Computed values

r2SCAN+rVV10 run on C20H15NO3 [P-1, No. 2] finished: effective mass of holes at an angle of 20° to [1−10] = 4.9 m_0, effective mass of holes at an angle of 4° to [110] = 7.2 m_0
r²SCAN run on La3AgSiS7 [P63] finished: dimensionless Fröhlich coupling strength for electrons = 1.94, conduction-band polaron binding energy = 65 meV, electron polaron effective mass = 1.6 m_0, hole Fröhlich parameter α_h = 2.26, hole polaron binding energy = 76 meV, m* (hole polaron) = 2.3 m_0
r²SCAN run on Zr2V3Ge4 [Pnma, No. 62] finished: incompressibility = 136 GPa
GGA-PBEsol run on Zr3ZnGa3Ge2 [P-62m, No. 189] finished: V/N = 17.0 A^3/atom
GGA-PBEsol run on Ba3MgTe4 [Pm-3m] finished: V/N = 39.0 A^3/atom
HSE06 + SOC run on Mg0.0625Zn0.9375O/Mg0.1875Zn0.8125O, coherently strained to (0001)-oriented ZnO finished: CBM of the second layer relative to the first layer = 0.160 eV, calculated band gap of the first layer = 2.606 eV, calculated band gap of the second layer = 2.857 eV
r²SCAN run on Y4ZrP5 [I4/mmm] finished: mean interband ε″ (800–2500 nm) = 6.1
HSE06 run on IrPt4Ni5 [P4/mmm, No. 123], (101) facet, 10.6 Å thick finished: total magnetic moment per atom = 0.83 μ_B/atom
r²SCAN run on BaPd2Ge2 [Cmcm] finished: Pd NQCC (absolute value) = 133 MHz, Pd NQR frequency ν_NQR (highest line) = 37.6 MHz, principal component of the electric field gradient at the germanium site = 9.05 ×10²¹ V/m², Ge-site field-gradient asymmetry parameter = 0.20, Ge NQCC (absolute value) = 42.9 MHz, Ge NQR frequency ν_NQR (highest line) = 7.13 MHz
HSE06 run on bixbyite indium(III) oxide, C substitutional on O next to a Zr substitutional on In (remark: the host may rearrange around C_O–Zr_In(+5); C_O–Zr_In(+5) may not be converged) finished: metastable (5+/6+) transition level above the valence band = 0.83 eV, metastable (5+/6+) transition level below the conduction band = 1.77 eV, metastable (4+/5+) transition level above the valence band = 1.98 eV, metastable (4+/5+) transition level below the conduction band = 0.62 eV
r2SCAN+rVV10 run on sulvanite-type copper vanadium telluride, 600 K finished: median MFP of heat-carrying phonons = 51 nm, median group velocity of heat-carrying phonons = 1.7 km s⁻¹, κ-weighted median phonon relaxation time = 29 ps
r²SCAN run on LaAu2Ga2 [I4/mmm] finished: width of the photon-energy range with hyperbolic dispersion = 0.00 eV, mean interband ε″ (800–2500 nm) = 28
PBEsol+DMFT run on Ru5Ir6Co [Immm, No. 71], (001) facet, 5.7 Å thick finished: largest long-lived d-shell local moment in the paramagnetic state = 0.676 μB, largest unscreened (instantaneous) d-shell local moment = 1.651 μB, quasi-particle mass in units of the bare band mass = 1.311
r²SCAN run on ScCoGe2 [Pbam, No. 55] finished: formation energy per atom = -0.52 eV/atom
r2SCAN + SOC run on Zn2Si2SbAs3 [C2], holes (remark: The undoped crystal's own electrons and holes change the coefficient by 10 μV/K or more up to 10¹⁸ per cm³ at 900 K, and the second set's often at heavier doping and lower temperature too. Those values hang on the gap, and on giving electrons and holes the same relaxation time. r2SCAN usually makes a gap too narrow. HSE06 gives these bands a gap of 1.29 eV) finished: thermoelectric power at 300 K and a carrier density of 1e+18 cm⁻³ = 384 μV/K, thermoelectric power at 300 K and a carrier density of 1e+19 cm⁻³ = 216 μV/K, thermoelectric power at 300 K and a carrier density of 1e+20 cm⁻³ = 99 μV/K, thermoelectric power at 300 K and a carrier density of 1e+21 cm⁻³ = 40 μV/K
HSE06+D3 run on TiN2O6F2 [P-3m1] finished: calculated VBM–CBM gap = 3.01 eV
r²SCAN run on Cu3Au-type Pt3Zn finished: calculated VBM–CBM gap = 0.00 eV
r²SCAN run on LaEuIr2B2N2 [P4mm, No. 99] finished: ε_2^inter(0.5 eV) = 32, ε_2^inter(0.75 eV) = 24, ε_2^inter(1 eV) = 17, ε_2^inter(1.25 eV) = 16, ε_2^inter(1.5 eV) = 12, ε_2^inter(2 eV) = 12
r2SCAN+rVV10 run on Ge4Se3S [P-1, No. 2] finished: rms vibrational amplitude of Ge in the a direction at 298 K = 0.122 Å, square root of the b-axis mean-square displacement of Ge at 298 K = 0.123 Å, rms displacement of Ge along c at 298 K = 0.123 Å, rms vibrational amplitude of Se in the a direction at 298 K = 0.114 Å, square root of the b-axis mean-square displacement of Se at 298 K = 0.114 Å, rms displacement of Se along c at 298 K = 0.116 Å
r²SCAN run on CaAuAs [P6_3/mmc, No. 194] finished: formation energy per atom = -0.99 eV/atom
HSE06 run on Heusler TiFe2Sn [Fm-3m], +5.4% shear strain between [001] and [110] finished: lowest optical-branch frequency at the BZ center (negative for an imaginary mode) = 230.1 cm^-1
HSE06 run on PbSn2ZnTe4 [P4mm, No. 99], under 4 GPa finished: calculated VBM–CBM gap = 0.00 eV
r²SCAN run on Fr2Mn2BrCl5 [Amm2, No. 38] (remark: not the ground state) finished: maximum atom-resolved spin moment = 4.555 μB
r²SCAN run on Ba2Pt4ZnSb3 [P-4m2], 121Sb Mössbauer spectrum finished: average isomer shift relative to InSb = 1.19 mm/s
r2SCAN+U run on Lu2CuFeO5 [P31m] finished: largest atomic magnetic moment = 3.87 μB, spontaneous magnetization = 0.00 T, energy advantage of parallel spin alignment over the best alternative arrangement = -155 meV per magnetic atom
r²SCAN run on TiNi4Ir [F-43m, No. 216] finished: principal component of the electric field gradient at the titanium site = 0.00 ×10²¹ V/m², principal component of the electric field gradient at the nickel site = 1.24 ×10²¹ V/m², Ni-site field-gradient asymmetry parameter = 0.00, Ni NQCC (absolute value) = 4.85 MHz, Ni NQR frequency ν_NQR (highest line) = 2.43 MHz, principal component of the electric field gradient at the iridium site = 0.00 ×10²¹ V/m²
WC run on PbHgSe2 [Pnma, No. 62] (remark: doubtful: it includes the strain energy of another functional's geometry) finished: total energy with respect to the P3m1 structure = -4.86 meV atom⁻¹
r²SCAN run on LiMg2Ir [Fm-3m, No. 225] finished: wavelength of the dip in R(λ) = 400 nm, R at the reflectance dip = 54 %
r²SCAN run on LaNiRhZn [R3m, No. 160] finished: elastic modulus c11 = 132 GPa, elastic modulus c12 = 30.5 GPa, elastic modulus c13 = 50.4 GPa, elastic modulus c33 = 130 GPa, elastic modulus c44 = 16.2 GPa, elastic modulus c14 = -0.6 GPa
r2SCAN+rVV10 run on Cu(NO3)2 [P-1] finished: V/N = 10.4 A^3/atom; vs measured: Cu(NO3)2 (Pmn21): volume 12.92 Å³/atom (diffraction)
HSE06 run on Ca2FePdO6 [P2_1/c, No. 14] finished: calculated VBM–CBM gap = 0.54 eV
r²SCAN run on cubic scandia [Ia-3, No. 206], Mg substitutional on Sc next to a Zr substitutional on Sc finished: metastable acceptor ionization energy (1−/0) = 4.59 eV, metastable (2−/1−) double acceptor level above the valence band = 4.58 eV